Li4Ca(BO3)2 in Pnnm, Na on Ca's site by r2SCAN with HSE06 band edges (remark: further charges may be stable) => transition level ε(-1/0) measured from the VBM 1.77 eV, transition level ε(-1/0) measured down from the CBM 4.91 eV
AuLaSeSrTe2 in Cmcm, #63 by DFT-HSE06 => theoretical smallest valence-to-conduction band separation at the same k-point 1.50 eV, theoretical band gap including spin-orbit coupling 1.34 eV, theoretical smallest same-k valence-to-conduction gap with SOC 1.34 eV
TlEu2Se3 in Immm by r2SCAN+rVV10 => theoretical VBM–CBM gap 0.0 eV
Au2MgZr in P4/mmm, #123 by DFT-r2SCAN => formation energy from the elements -0.6 eV atom⁻¹
2H delafossite AgAlO2 by DFT-r2SCAN => theoretical VBM–CBM gap 1.9 eV; vs lab value: AgAlO2 (Pna21): band gap = 2.95 eV (powder)
HfInTi in P4/nmm, #129 by DFT-HSE06 => lowest zone-center optical phonon frequency (negative if imaginary) -33.31 cm-1
Ba2InPt in Amm2, #38 by DFT-r2SCAN => Im ε_inter at ħω = 3 eV 8.2, Im ε_inter at ħω = 5 eV 3.0
CInMn2 in P63/mmc, #194, double counting: fixed, bands: r2scan, kelvin: 600 by r2SCAN+DMFT at 600 K with a fixed double counting => magnetic-ion PDOS normalized to the total DOS at the poorer DMFT gap edge (0 when the gap is absent or determined by a wide band) 0.00 %
Br2CoCrS2 in P21/m, #11, sheet, 1 layer by r2SCAN+rVV10 => net magnetization 0.5 μB per atom
CoS4Ta in Pmn21, #31 by r2SCAN+rVV10 => effective mass of electrons 1.10 m_e
CaLu2O4 in Pnma, #62 by DFT-r2SCAN => pressure coefficient dω/dp of the highest optical phonon 3.9 cm-1/GPa, γi of the highest-frequency mode 0.72, minimum phonon Gruneisen parameter with a low-frequency cutoff of 50 cm-1 -0.5, bulk modulus (K) 122 GPa
Hf4In2N3 in R-3m, #166 by DFT-r2SCAN => density ρ 11.78 g/cm^3, crystal binding energy relative to isolated atoms 6.30 eV atom⁻¹, N(EF) 0.25 per eV per atom
AgGeMg2Te4 in I-42m, #121, neutral Mg_i center, 32-atom cell by DFT-HSE06 => N(E) within ~0.4 eV of EF 0.147 states/eV per atom
Bi2Cu2O4Te2Th in I4/mmm, #139 by DFT-r2SCAN => D(EF) with spin-orbit interaction 0.019 per eV per atom
CdIrRhTi in F-43m, #216 by r2SCAN+SOC => theoretical VBM–CBM gap 0.0 eV
4H-SiC in P63mc, self-trapped hole by DFT-r2SCAN (remark: no self-trapped carrier was found) => trapping energy 0.00 eV